First-principles data

In experiments on PtTe (P63/mmc), the volume is 19.93 Å³/atom (diffraction). When PtTe in Cmcm is calculated with the learned potential PET-MAD, at its own relaxed structure and not DFT's, the mean atomic volume of the MLFF-optimized structure is 22.06 Å3/atom, the E<sub>f</sub> (MLIP energies, MLIP-relaxed geometries) is -0.295 eV atom⁻¹ and the ML-potential decomposition energy (negative if stable, all structures relaxed with the same potential) is 95 meV per atom.

We ran the learned potential PET-MAD, at its own relaxed structure and not DFT's on CuTaO3 in Pnna and found that its mean atomic volume of the MLFF-optimized structure is 13.32 Å3/atom, its E<sub>f</sub> (MLIP energies, MLIP-relaxed geometries) is -2.275 eV atom⁻¹ and its ML-potential decomposition energy (negative if stable, all structures relaxed with the same potential) is 33 meV per atom.

In experiments on Bi2PdO4 (I4cm), the volume is 15.69 Å³/atom (diffraction). We ran the learned potential PET-MAD, at its own relaxed structure and not DFT's on Bi<sub>2</sub>PdO<sub>4</sub> (bismuth palladium oxide) in P2<sub>1</sub>/c and found that its mean atomic volume of the MLFF-optimized structure is 15.30 Å3/atom, its E<sub>f</sub> (MLIP energies, MLIP-relaxed geometries) is -1.088 eV atom⁻¹ and its ML-potential decomposition energy (negative if stable, all structures relaxed with the same potential) is 5 meV per atom.

Experiment gives BaGe2P2 (P42mc) a volume of 24.66 Å³/atom (diffraction). We ran the learned potential PET-MAD, at its own relaxed structure and not DFT's on BaGe<sub>2</sub>P<sub>2</sub> in P4<sub>2</sub>mc and found that its mean atomic volume of the MLFF-optimized structure is 25.07 Å3/atom, its E<sub>f</sub> (MLIP energies, MLIP-relaxed geometries) is -0.639 eV atom⁻¹ and its ML-potential decomposition energy (negative if stable, all structures relaxed with the same potential) is -14 meV per atom.